Calculated properties

Formula; Space group; System; Functional; Result; experiment
YN (100) [Fm3̄m] grown on AgInS₂ (110) [I4̄2d]; -; -; r²SCAN+rVV10 with HSE06 band edges; "valence band lineup (YN measured from AgInS₂) 0.320 eV; conduction band lineup (YN measured from AgInS₂) -0.0684 eV"; -
CuTaO₃; C2/m, monoclinic; free carriers (electrons); HSE06 with spin–orbit coupling; "S (600 K, doping 1e+18 cm⁻³) -772 μV/K; S (600 K, doping 1e+19 cm⁻³) -573 μV/K; S (600 K, doping 1e+20 cm⁻³) -374 μV/K; S (600 K, doping 1e+21 cm⁻³) -168 μV/K"; -
SrRh₂Al₃; Cmcm, orthorhombic; -; DFT-r2SCAN; "unscreened plasma frequency 3.43 eV; square root of the mean-square Fermi velocity 4.87 ×10⁵ m/s; ρ0λ product 21.6 ×10⁻¹⁶ Ω m²; min. plasma freq. 3.08 eV; largest intraband plasma frequency 3.74 eV; ρ0λ along the best axis 18.3 ×10⁻¹⁶ Ω m²"; -
infinite-layer barium cuprate; -; -; r²SCAN+U; "minimum Cu–O interatomic distance 1.99 Å; minimum Ba–O interatomic distance 2.76 Å"; -
tetragonal silicon(IV) sulfide; -; -; r²SCAN+rVV10; incompressibility 33 GPa; -
Mg₂Zn₂Al₃; C2/m, monoclinic; -; DFT-r2SCAN; "distance between nearest zinc atoms 2.44 Å; minimum Zn–Al interatomic distance 2.56 Å; minimum Mg–Zn interatomic distance 2.70 Å"; -
PdAgCuO₄; Imma, orthorhombic; -; SOGGA; N(E) within ~0.4 eV of EF 0.481 states/eV per atom; -
MnPd₂Cu; I4/mmm, tetragonal; -; DFT-r2SCAN; "3d-projected local density of states at the Fermi level per eV per manganese atom 0.25; 4d-projected local density of states at the Fermi level per eV per palladium atom 0.15; 3d-projected local density of states at the Fermi level per eV per copper atom 0.14"; -
KCe₃Br₈; C2/m, monoclinic; -; r²SCAN+U; average volume per atom 41.2 Å³/atom; -
Rh3ZnIn3; R-3m; -; DFT-r2SCAN; "Re(ε) at 633 nm -8.4; imaginary permittivity ε″ at 633 nm 19"; -
MgAl2Se4; P-42m; -; DFT (LDA); average volume per atom 24.0 Å³/atom; -
NiCuSn₂; P3̄m1, trigonal; -; DFT-r2SCAN; "absorption cross section per unit volume of a small sphere in water from 400 to 700 nm 14 μm²/μm³; absorption cross section per unit volume of a small sphere in water from 700 to 1350 nm 4.6 μm²/μm³"; -
YF₃ (yttrium(III) fluoride); P3̄c1, trigonal; (0001) facet, 10.4 Å film; HISS+SOC; computed minimum direct energy gap 10.31 eV; -
MgGaSn₂; P4/mmm, tetragonal; -; DFT-r2SCAN; "Sn 5p orbital occupancy per atom 2.8; occupied Sn 5p band center relative to the Fermi level -3.15 eV"; -
Li₇CdMn₆S₇Br₇; P3, trigonal; -; r²SCAN+U+rVV10; average volume per atom 23.4 Å³/atom; -
CaMg₂Mn₂(CN₂)₅; C2/m, monoclinic; (511̄) facet, against: CdTe; r²SCAN+rVV10; "surface IE (semilocal DFT) 4.42 eV; E_vac − E_CBM (semilocal DFT) 1.98 eV"; -
Ni₆O₇; P1̄, triclinic; -; r²SCAN+U; "elastic constant C45 -3.6 GPa; elastic constant C46 -7.6 GPa; elastic constant C56 2.5 GPa"; -
CaNbF6; P-1; -; DFT-r2SCAN; magnetic polarization J 0.077 T; -
Mg₂Rh₅GaSi₂; P4/mbm, tetragonal; -; DFT-r2SCAN; "4d-projected local density of states at the Fermi level per eV per rhodium atom 0.37; 4s-projected local density of states at the Fermi level per eV per gallium atom 0.017; 4p-projected local density of states at the Fermi level per eV per gallium atom 0.26; 3p-projected local density of states at the Fermi level per eV per silicon atom 0.17"; -
InGeMoO6; P42nm; -; r²SCAN+U and HSE06; "elastic constant C11 307 GPa; elastic constant C12 195 GPa; elastic constant C13 167 GPa; elastic constant C33 429 GPa; elastic constant C44 102 GPa; elastic constant C66 206 GPa"; -
Sc₃AsTe₂; C2/m, monoclinic; -; DFT-r2SCAN; "density 5.40 g/cm3; formation energy with respect to competing phases 41 meV per atom; cohesive energy 4.69 eV per atom; total density of states (TDOS) at EF 0.58 per eV per atom"; -
layered hexagonal MgMoN₂; -; -; DFT-HSE06; average volume per atom 9.5 Å³/atom; volume 9.68 Å³/atom (298 K, diffraction)
VCr₂Ga; Ama2, orthorhombic; (011) facet, outermost layer VCrGa, subsurface V; DFT-r2SCAN; vacuum work function 4.65 eV; -
Ba₂PdO₂F₂; I4/mmm, tetragonal; -; DFT-r2SCAN; incompressibility 90 GPa; -